Simulation summary

When Co<sub>7</sub>Pt (Fm-3m) (double counting: fixed, bands: pbesol, kelvin: 600) is calculated with PBEsol+DMFT at 600 K with a fixed double counting, paramagnetic, the calculated paramagnetic-phase band gap from dynamical mean-field theory is 0.0 eV, the m*/m<sub>band</sub> (DMFT) is 2.38, the DMFT-calculated electronic heat capacity coefficient per f.u. is 123.0 mJ/(mol K²), the maximum persistent local magnetic moment along one axis in the paramagnetic state (DMFT) is 0.97 μB and the largest instantaneous local magnetic moment along one axis from DMFT is 1.70 μB.
We ran DFT-r2SCAN on AuCa<sub>5</sub>Cu<sub>2</sub> (I4/mcm) and found that its number of electrons outside the atoms per formula unit is 0.06.
We ran DFT-r2SCAN on ordered Mg<sub>0.25</sub>Zn<sub>0.75</sub>Te (Amm2) and found that its average volume per atom is 29.9 A^3/atom.
When BiRhTi (F-43m) is calculated with DFT-PBEsol, the elastic constant C<sub>44</sub> is 43.51 GPa, the Poisson's ratio from the Hill-averaged bulk and shear moduli is 0.355, the longitudinal sound velocity v<sub>l</sub> (polycrystalline) is 4.447 km s⁻¹, the v<sub>t</sub> (polycrystal) is 2.108 km s⁻¹ and the Θ<sub>D</sub> (elastic) is 261.1 K.
We ran r²SCAN+U on Ac2ZnCoO6 (R-3) and found that its average volume per atom is 12.1 A^3/atom.
When AlFe<sub>3</sub>N<sub>4</sub> (P-43m) is calculated with DFT-r2SCAN, the ΔH<sub>f</sub> is -0.46 eV atom⁻¹.
We ran DFT-r2SCAN on Cd<sub>2</sub>MgO<sub>3</sub> (Cmc2<sub>1</sub>) and found that its rms displacement of Mg along the a axis at 298 K is 0.088 Å, its rms displacement of Mg along the b axis at 298 K is 0.088 Å, its root mean square atomic displacement (Mg, ∥ c, 298 K) is 0.099 Å, its rms displacement of Cd along the a axis at 298 K is 0.099 Å, its rms displacement of Cd along the b axis at 298 K is 0.101 Å and its root mean square atomic displacement (Cd, ∥ c, 298 K) is 0.119 Å.
When CNiSc (P4<sub>2</sub>/mmc) is calculated with DFT-r2SCAN, the incompressibility is 162 GPa.
When layered perovskite O<sub>4</sub>RuSr<sub>2</sub> (I4/mmm) is calculated with LAK, the ΔH<sub>f</sub> is -2.39 eV atom⁻¹.
We ran DFT-r2SCAN on Ca<sub>4</sub>GePd (C2/c) and found that its PDOS(E<sub>F</sub>) of calcium 3d orbitals per eV per atom of Ca is 0.35, its PDOS(E<sub>F</sub>) of palladium 4d orbitals per eV per atom of Pd is 0.095, its PDOS(E<sub>F</sub>) of germanium 4s orbitals per eV per atom of Ge is 0.017 and its PDOS(E<sub>F</sub>) of germanium 4p orbitals per eV per atom of Ge is 0.34.
We ran r²SCAN+rVV10 and r²SCAN on ordered Mg<sub>0.5</sub>Zn<sub>0.5</sub>Te (P3m1) and found that its electron Fröhlich coupling constant is 0.383, its polaron binding energy E<sub>pol</sub> (electron) is 11 meV, its effective mass of the electron polaron is 0.15 m0, its hole polaron coupling constant (Froehlich alpha) is 0.870, its hole polaron binding energy is 26 meV and its polaron mass for holes is 1.1 m0.
We ran r²SCAN with HSE06 band edges on O vacancy in MgCdO2 (R3m) (site 3a at 0 0 0.89) (remark: further charges may be stable) and found that its no. of unpaired electrons for defect charge +2 is 0.00, its no. of unpaired electrons for defect charge +1 is 1 and its no. of unpaired electrons for defect charge 0 is 0.00.
We ran DFT-PBEsol on Al<sub>5</sub>As<sub>5</sub>GaP (P3m1) (ε<sub>biax</sub> = +2.4% in the (0001) plane) (remark: doubtful) and found that its low-frequency dielectric constant is 12.4.
When a neutral Cu interstitial in BaAg2IrF8 (P2/m) (36-atom cell) is calculated with vdW-DF-cx, the DOS near E<sub>F</sub> (about ±0.4 eV) is 0.458 states/eV per atom, the spin polarization around the Fermi energy is -27.52 %, the net spin magnetization integrated over the cell is 1.936 μB and the maximum site-projected spin moment is 0.476 μB.
We ran DFT-PBEsol on RuY (R-3m) and found that its longitudinal sound velocity v<sub>l</sub> (polycrystalline) is 4.292 km s⁻¹, its v<sub>t</sub> (polycrystal) is 1.946 km s⁻¹ and its Θ<sub>D</sub> (elastic) is 242.5 K.
Experiment gives Rh3Sc (Pm-3m) a formation enthalpy of -207 kJ/mol (by direct synthesis calorimetry). We ran MACE-MPA-0 (a learned potential that was trained on PBE), at its own relaxed structure and not DFT's on Rh<sub>3</sub>Sc (Pm-3m) and found that its ΔH<sub>f</sub> is -0.61 eV atom⁻¹.